Computed values

r²SCAN predicts that the (0001) surface of ZnZr5Sb3 (#193) (outermost layer Zr2Zn, subsurface Zr3Sb3 and, on the other side, outermost layer Zr3Sb3, subsurface Zr2Zn) has a mean specific surface energy of 1.53 J/m2 and a mean tensile surface stress τ (in-plane average) of 1.8 N/m. r2SCAN+rVV10 predicts that amorphous Al0.94Mg0.06OxNy (N/(N+O) = 0.5) (remark: a learned potential made the glass) has a mean Z*_Al of 2.60 e, a mean Z*_Mg of 1.99 e, a mean Z*_N of -2.33 e and a mean Z*_O of -2.03 e. HSE predicts that AlIr5 (#123) (in the unit cell of Au5Al) (remark: doubtful: it relaxed to a cell whose proportions differ from the given one's by over 8%) has an electronic density of states near the Fermi level (within about 0.2 eV) of 0.588 states/eV per atom, a second-order elastic constant C11 of 84.03 GPa, a second-order elastic constant C12 of 157.9 GPa, a second-order elastic constant C13 of 97.49 GPa, a second-order elastic constant C33 of 97.76 GPa and a second-order elastic constant C44 of -8.99 GPa. r²SCAN gives AlIn3Cu4Se8 (#1) (at T = 300 K) a phonon thermal conductivity along the a axis of 4.9 W/mK, a b-direction phonon thermal conductivity kph of 5.3 W/mK and a lattice part of the thermal conductivity along c of 5.2 W/mK. r2SCAN+D3(BJ) predicts that GaInSe2I2 (#8) (-1.5% (010) biaxial strain) has a strain energy per atom of 1.460 meV per atom and a mean in-plane normal stress in the tension-positive convention of -0.491 GPa. r²SCAN predicts that Hf2ZrNi2Pd2Sb4 (Pm) has a second-order elastic constant C11 of 145 GPa, a second-order elastic constant C12 of 88.0 GPa, a second-order elastic constant C13 of 79.2 GPa, a second-order elastic constant C22 of 155 GPa, a second-order elastic constant C23 of 102 GPa and a second-order elastic constant C33 of 210 GPa. r²SCAN gives Ti6SiN4 (Cmcm) a second-order elastic constant C11 of 346 GPa, a second-order elastic constant C12 of 166 GPa, a second-order elastic constant C13 of 148 GPa, a second-order elastic constant C22 of 350 GPa, a second-order elastic constant C23 of 139 GPa and a second-order elastic constant C33 of 394 GPa. r2SCAN+rVV10 gives Rb2GeS3 (#12) a mean atomic volume of 30 Å³ per atom. In experiments on it, the volume is 30.40 Å³/atom (296 K, diffraction).